Task: estimate the r2SCAN result for MgLa2O4 [Cmce, #64].
Answer: calculated smallest direct gap 3.632 eV

Task: estimate the r2SCAN result for alpha-cristobalite SiO2 [P41212] (-1% biaxial strain in the (110) plane).
Answer: lowest optical phonon at the zone centre (negative if imaginary) 53.22 cm⁻¹

Task: estimate the r²SCAN+rVV10 result for monolayer ZrSeS stacked on monolayer HfSSe.
Answer: binding energy 13.70 meV/Å², spacing 3.354 Å and interface dipole 0.023 eV

Q: What does MGGAC give for Ta4Ru2NiAl9 [P4mm, #99]?
A: The density of states within about 0.4 eV of the Fermi level is 0.586 states/eV per atom.

Task: estimate the r²SCAN with independent particles and HSE06's gap, where absorption reaches 1 per μm result for wolframite-type MgWO4 [P2/c] (gap: HSE06, wavelength: 589, thickness: 500) (remark: by direct transitions alone, 0.08 eV above the indirect gap).
Answer: photon energy at which absorption reaches 1 per μm 5.02 eV

Q: What does r2SCAN give for InV9S12 [R-3, #148]?
A: The electron mass (in the ab plane) is 6.3 m_e and the electron mass (along c) is 6.3 m_e.

Q: What does r2SCAN give for Ge2Si [P3m1, #156] (-1.5% isotropic strain within the (0001) plane)?
A: The energy relative to the unstrained cell is 6.658 meV/atom and the mean in-plane stress, positive in tension is -3.181 GPa.

Q: What does r²SCAN+SOC give for NiAs-type BaO [P63/mmc, #194] (remark: doubtful)?
A: The hole mass (harmonic mean over directions) is 1.009 m_e.

Q: What does r²SCAN+rVV10 give for MoSn2 [P6222, #180]?
A: The bulk modulus is 131 GPa.

Task: estimate the HSE06+SOC result for holes in Cd2OS [Cm].
Answer: highest power factor over relaxation time (300 K) 16 ×10¹⁰ W/(m K² s), highest power factor over relaxation time (600 K) 28 ×10¹⁰ W/(m K² s) and highest power factor over relaxation time (900 K) 37 ×10¹⁰ W/(m K² s)

Task: estimate the anisotropic Eliashberg theory in r²SCAN result for NiPd3Si4 [P21/m, #11].
Answer: superconducting temperature by anisotropic Eliashberg theory in r2SCAN 0.2 K

Q: What does MACE-MPA-0 (machine-learned potential) give for Pb4Zr3O10 [I4/mmm]?
A: The lowest optical phonon at the zone centre (negative if imaginary) is -116.7 cm⁻¹.

Task: estimate the r2SCAN result for the (0 1 1) surface of Cu7Ag [Pmmm, #47] (terminated by Cu over Cu and Cu).
Answer: work function 4.47 eV

Task: estimate the r²SCAN+U result for SrTiVO5 [C2/c, #15].
Answer: formation energy -3.05 eV/atom

Task: estimate the r²SCAN with HSE06 band edges result for N on the O site in MgScGaO4 [Imma, #74] (8i site at (0.24, 0.25, 0.0)).
Answer: zero phonon line (electron capture at charge 0) 2.51 eV, mean phonon energy (electron capture at charge 0) 63 meV and emission peak if radiative (electron capture at charge 0) 1.46 eV

Task: estimate the LDA result for Ru2As3N [Pm, #6].
Answer: density of states within about 0.2 eV of the Fermi level 0.166 states/eV per atom

Task: estimate the r2SCAN result for CaRh6Sn6 [Immm].
Answer: colour CIELAB (L*) 74, colour CIELAB (a*) 4, colour CIELAB (b*) 3 and colour CIELAB (C*) 5

Task: estimate the the study of a defect (r²SCAN, along one configuration coordinate) result for Sr on the Y site in tetragonal YOF.
Answer: width of the defect's emission band at half its height, at 300 K 0.78 eV and defect's Huang-Rhys factor 32.7

Q: What does r2SCAN give for Cr3RuRh2 [P4/mmm, #123]?
A: The field gradient Vzz (Ru) is 2.11 ×10²¹ V/m², the field gradient's asymmetry (Ru) is 0.00, the quadrupole coupling size (Ru) is 23.5 MHz, the highest NQR line (Ru) is 7.05 MHz, the field gradient Vzz (Rh) is 3.18 ×10²¹ V/m² and the field gradient's asymmetry (Rh) is 0.00.

Q: What does r2SCAN give for Li3Gd(BO3)2 [P21/c, #14]?
A: The nearest neighbours (B–O) is 1.37 Å, the nearest neighbours (Li–O) is 1.87 Å and the nearest neighbours (Gd–O) is 2.32 Å.

Q: What does r2SCAN give for the (110) surface of Ti6ON2 [P42/mnm]?
A: The work function is 3.61 eV.

Q: What does r2SCAN give for a self-trapped electron in Cu10Te4S13 [Cm] (remark: no self-trapped carrier was found)?
A: The trapping energy is 0.00 eV.

Task: estimate the r2SCAN result for SrMgNi [Immm, #71].
Answer: electrons per atom (filled shells, Ni 3d) 9.2 and band centre from the Fermi level (filled shells, Ni 3d) -1.32 eV

Q: What does r²SCAN+U give for Mg2Mn3O8 [R-3m]?
A: The volume is 10.2 Å³/atom.

Q: What does r²SCAN+U give for Ba3Al2UO8 [P-3m1]?
A: The site moments (U) is 1.66 μB.

Task: estimate the PBEsol result for TiV2Au [F-43m, #216].
Answer: lowest optical phonon at the zone centre (negative if imaginary) 176.2 cm⁻¹, electron-phonon coupling constant λ 0.522 and electrons' mean free path at 300 K 2.128 nm

Q: What does r2SCAN give for HfNbZn4 [F-43m, #216]?
A: The magnetic moment is 0.00 μB/atom.

Task: estimate the HSE06 result for HgCd2Sn2Te5 [Imm2, #44] (remark: doubtful).
Answer: density of states within about 0.2 eV of the Fermi level 0.211 states/eV per atom

Task: estimate the r2SCAN result for TaVIr6Al4 [I4/mmm, #139] (+1.2% strain applied along the [001] axis).
Answer: density of states within about 0.4 eV of the Fermi level 0.348 states/eV per atom, energy relative to the unstrained cell 1.688 meV/atom and uniaxial stress, positive in tension 3.381 GPa

Q: What does HSE06 give for chalcopyrite MgSiAs2?
A: The calculated least direct gap is 1.81 eV and the calculated band gap with spin-orbit coupling is 1.77 eV.
As measured, it has a band gap of 1.83 eV.

Q: What does r2SCAN give for the P-H pair (P(Si)–H(i)) in sinoite (Si2N2O)?
A: The metastable transition level above valence band (+1/0) is 1.20 eV, the metastable transition level above valence band (0/-1) is 4.82 eV and the metastable transition level above valence band (-1/-2) is 4.26 eV.

Q: What does r2SCAN give for Ta3Nb4Au2 [C2/m]?
A: The states at Fermi level with spin-orbit coupling is 0.84 per eV per atom.